Simulation summary

Hf2ZrBaO7 (space group C2, no. 5); SevenNet-0 (machine-learned potential); atomic volume 13.7 A^3/atom
Ba3Na3AsSb2 (space group P-62m, no. 189); HSE06 hybrid DFT; atomic volume 33.9 A^3/atom
Sn2PbZnP3Sb (space group P1, no. 1), -1% (100) biaxial strain; DFT (PBEsol); atomic volume 26.5 A^3/atom
Ga3PdU2 (space group Cm, no. 8); r2SCAN meta-GGA; atomic volume 20.4 A^3/atom
TiCl4 (space group P21/c); optB88-vdW; atomic volume 28.9 A^3/atom [observed: volume = 29.62 Å³/atom (150 K, diffraction)]
CoSb2Te5 (space group P-3m1, no. 164); r2SCAN+rVV10; atomic volume 28.3 A^3/atom
AlNb4 (space group Fmmm, no. 69), ε_[001] = -0.75%, uniaxial; PET-OMAD-S (machine-learned potential); atomic volume 17.1 A^3/atom
B2O3 (space group Pbcn); r2SCAN meta-GGA; atomic volume 7.5 A^3/atom [observed: B2O3 (P3121): volume = 9.05 Å³/atom (diffraction)]
NiTiGe (space group Pnma, no. 62), -0.75% (001) biaxial strain; DFT (PBEsol); atomic volume 13.4 A^3/atom
CaSO2 (space group Aea2, no. 41); r2SCAN meta-GGA; atomic volume 14.2 A^3/atom
Cs3TlI4 (space group Im-3m); r2SCAN+rVV10; atomic volume 44.3 A^3/atom
Ca2SnN2 (space group P42/mbc); r2SCAN meta-GGA; atomic volume 17.1 A^3/atom
Ga3InPt2Sc2 (space group Cm, no. 8); r2SCAN meta-GGA; atomic volume 17.8 A^3/atom
Ga2PAs (space group Cm, no. 8); DFT-LDA; atomic volume 20.9 A^3/atom
Ga2NiIr2Zr3Mg (space group Amm2, no. 38); DFT-LDA; atomic volume 16.4 A^3/atom
C20H20Cl2N4PtS4 (space group P-1, no. 2); r2SCAN+rVV10; atomic volume 11.7 A^3/atom
half-Heusler PtHfGe; r2SCAN meta-GGA; atomic volume 19.2 A^3/atom
PdCu8 (space group I4/mmm), -1.2% uniaxial strain along [001]; r2SCAN meta-GGA; atomic volume 11.9 A^3/atom
inverse perovskite Sr3GeO (space group Pnma, no. 62); r2SCAN+rVV10; atomic volume 25.4 A^3/atom [observed: volume = 25.73 Å³/atom (diffraction)]
Si (silicon) (space group Ia-3, no. 206), at a pressure of 3 GPa; spline MEAM (force field); atomic volume 17.0 A^3/atom [observed: Si (Ia-3) at ambient pressure: volume = 18.26 Å³/atom (diffraction)]
Ti3MoN5 (space group P21); r2SCAN meta-GGA; atomic volume 10.2 A^3/atom
Mo5V3 (space group P4/mmm, no. 123); r2SCAN meta-GGA; atomic volume 14.6 A^3/atom
SrNb2O6 (space group P-31m); vdW-DF-cx; atomic volume 14.4 A^3/atom [observed: SrNb2O6 (P21/c): volume = 13.18 Å³/atom (diffraction)]
rock salt boron nitride; r2SCAN+D3(BJ); atomic volume 5.3 A^3/atom [observed: BN (F-43m): volume = 5.91 Å³/atom (diffraction)]
RbIn4I5 (space group I4/m), +0.75% biaxial strain in the (001) plane; DFT (PBEsol); atomic volume 41.8 A^3/atom
SnPbLi2S2Se2 (space group P2, no. 3), +1.5% (001) biaxial strain; PET-OMat-S (machine-learned potential); atomic volume 24.6 A^3/atom
Ti4O (space group Pmmm, no. 47); r2SCAN meta-GGA; atomic volume 14.1 A^3/atom
Pt3Pd3V (space group P63/m, no. 176); r2SCAN meta-GGA; atomic volume 14.7 A^3/atom
LiAgMnCl4 (space group Imma); r2SCAN+U; atomic volume 22.4 A^3/atom
rutile tantalum dioxide; r2SCAN meta-GGA; atomic volume 11.7 A^3/atom [observed: TaO2 (I41/a): volume = 11.31 Å³/atom (diffraction)]
Ti2Ir2PdCuAl2 (space group P-4m2); r2SCAN meta-GGA; atomic volume 14.2 A^3/atom
clausthalite (lead selenide); GFN1-xTB (tight binding); atomic volume 26.0 A^3/atom [observed: volume = 28.67 Å³/atom (298 K, diffraction)]